Compound & Space group & System & observed & Theory & Remark & Result \\
\hline
GaAl$_{2}$P$_{2}$As & P3m1 & (0001) in-plane biaxial strain of +3% & - & DFT-LDA & - & hole mass (harmonic mean over directions) 0.243 m_e; energy relative to the unstrained cell 20.58 meV/atom; mean in-plane stress, positive in tension 5.084 GPa \\
alpha-rhombohedral B & - & under biaxial strain of -3% in the (0001) plane, other dimensions fixed & unstrained B (β-rhombohedral, R-3m): hole mass 1.8 m_e & optB86b-vdW & - & hole mass (harmonic mean over directions) 0.257 m_e; energy relative to the unstrained cell 25.29 meV/atom; mean in-plane stress, positive in tension -19.76 GPa \\
CdSnSi2O7 & C2 & - & - & DFT (PBE) & - & hole mass (harmonic mean over directions) 1.931 m_e \\
half-Heusler HfPtGe & - & [001] axis strained uniaxially by +1.6% & - & DFT (PBEsol) & - & hole mass (harmonic mean over directions) 0.306 m_e; shear modulus (Hill average) 65.14 GPa; Young's modulus (Hill average) 172.2 GPa; energy relative to the unstrained cell 1.742 meV/atom; uniaxial stress, positive in tension 2.012 GPa; Poisson's ratio (Hill average) 0.322 \\
MgZnO2 & P-4m2 & +2% biaxial strain in the (100) plane, other dimensions held & - & SCAN & - & hole mass (harmonic mean over directions) 0.885 m_e; energy relative to the unstrained cell 8.740 meV/atom; mean in-plane stress, positive in tension 6.243 GPa \\
wurtzite BN & - & - & - & GFN1-xTB (tight binding) & - & hole mass (harmonic mean over directions) 0.974 m_e \\
dolomite-type MgB$_{2}$SnO$_{6}$ & - & - & - & DFT (PBE) & doubtful & hole mass (harmonic mean over directions) 2.406 m_e \\
cuprite (Cu$_{2}$O) & - & P = 16 GPa & Cu2O (Pn-3m) at ambient pressure: hole mass 0.7 m_e & TPSS & - & hole mass (harmonic mean over directions) 0.269 m_e \\
HfSnSi$_{2}$O$_{8}$ & I$\bar{4}$m2 & - & - & DFT (PBEsol) & - & hole mass (harmonic mean over directions) 2.230 m_e; shear modulus (Hill average) 99.85 GPa; Young's modulus (Hill average) 259.7 GPa; elastic constant C11 398.9 GPa; elastic constant C12 63.40 GPa; elastic constant C13 148.2 GPa \\
WMoO6 & Fm-3m & -1.2% biaxial strain in the (001) plane & - & DFT (PBEsol) & doubtful: the gap is so narrow that the bands may be inverted & hole mass (harmonic mean over directions) 1.665 m_e \\
rock-salt BaS & - & - & - & PBE+D3(BJ) & - & hole mass (harmonic mean over directions) 0.554 m_e \\
MgCN2 & R-3m & - & - & r2SCAN meta-GGA & - & hole mass (harmonic mean over directions) 1.168 m_e \\
rutile GeO$_{2}$ & - & - & shear modulus 150 GPa (tetragonal, isotropic average), Young's modulus 378 GPa (tetragonal), C11 337.2 GPa (rutile structure, 298 K), C12 188.2 GPa (single crystal, ultrasonics) & DFT (PBEsol) & - & hole mass (harmonic mean over directions) 1.270 m_e; shear modulus (Hill average) 131.1 GPa; Young's modulus (Hill average) 330.2 GPa; elastic constant C11 289.3 GPa; elastic constant C12 172.1 GPa \\
rock-salt MgSe & Fm$\bar{3}$m & uniaxial ε_[110] = +3%, ε$_{⊥}$ = 0 & - & r2SCAN meta-GGA & - & hole mass (harmonic mean over directions) 0.393 m_e; energy relative to the unstrained cell 6.826 meV/atom; uniaxial stress, positive in tension 3.548 GPa \\
GaAl$_{2}$N$_{3}$ & I4/mmm & [100] axis strained uniaxially by +1% & - & rev-vdW-DF2 & - & hole mass (harmonic mean over directions) 0.733 m_e \\
Zn$_{4}$S$_{2}$SeTe & P3m1 & - & - & PBE+D3 & - & hole mass (harmonic mean over directions) 0.301 m_e \\
Al2PSb & P-4m2 & -0.75% uniaxial strain along [001] & - & WC & - & hole mass (harmonic mean over directions) 0.238 m_e \\
wolframite-type ZnWO$_{4}$ & - & under biaxial strain of +2% in the (100) plane, other dimensions fixed & - & DFT (PBE) & doubtful & hole mass (harmonic mean over directions) 2.391 m_e \\
fluorite-type SrF$_{2}$ & - & - & - & r2SCAN meta-GGA & - & hole mass (harmonic mean over directions) 2.241 m_e \\
cubic ZnS & - & - & hole mass 0.59 m_e (zincblende, 300 K) & revPBE & - & hole mass (harmonic mean over directions) 0.378 m_e \\
Ga$_{3}$AlPAs$_{3}$ & Cm & (010) in-plane biaxial strain of +0.8% & - & DFT (PBEsol) & - & hole mass (harmonic mean over directions) 0.141 m_e; energy relative to the unstrained cell 1.270 meV/atom; mean in-plane stress, positive in tension 1.244 GPa \\
CaCd$_{2}$P$_{2}$ & P$\bar{3}$m1 & same cell size and shape as CaZn$_{2}$P$_{2}$ & - & revPBE & - & hole mass (harmonic mean over directions) 0.221 m_e \\
zinc-blende CdTe & F-43m & +0.5% biaxial strain in the (001) plane & unstrained CdTe (F-43m): hole mass 0.72 m_e & DFT-LDA & - & hole mass (harmonic mean over directions) 0.119 m_e; energy relative to the unstrained cell 0.075 meV/atom; mean in-plane stress, positive in tension 0.214 GPa \\
pyrite FeS$_{2}$ & - & - & - & GLLB-SC & doubtful & hole mass (harmonic mean over directions) 1.973 m_e \\